Computed values

Calculations on open-framework Si (Si24) (Cmcm) with r2SCAN meta-GGA yield a rate of change of the band gap with pressure of -21.5 meV/GPa, a calculated change in band gap per unit volumetric strain of 1.80 eV, a calculated derivative of the smallest direct gap with respect to ln V of 1.90 eV and a bulk modulus of 83.7 GPa. When Si (Cmcm) is measured, the bulk modulus is 91 GPa (powder, synchrotron X-ray diffraction in a diamond anvil cell). When Si (Fd-3m) is measured, the pressure slope of the gap is -14.1 meV/GPa. With r2SCAN meta-GGA, we obtain for AuScS2 (R3m) a rate of change of the band gap with pressure of -38.4 meV/GPa, a calculated change in band gap per unit volumetric strain of 2.98 eV and a bulk modulus of 77.5 GPa. With r²SCAN+rVV10, we obtain for HgBeTe₂ (Pmc2₁) a rate of change of the band gap with pressure of -16.8 meV/GPa, a calculated change in band gap per unit volumetric strain of 0.85 eV, a calculated derivative of the smallest direct gap with respect to ln V of -2.52 eV and a bulk modulus of 50.5 GPa. Calculations on C₈H₁₀N₄Se₂ (C2/c) with r²SCAN+rVV10 yield a rate of change of the band gap with pressure of -65.4 meV/GPa, a calculated change in band gap per unit volumetric strain of 0.84 eV, a calculated derivative of the smallest direct gap with respect to ln V of 0.84 eV and a bulk modulus of 12.8 GPa.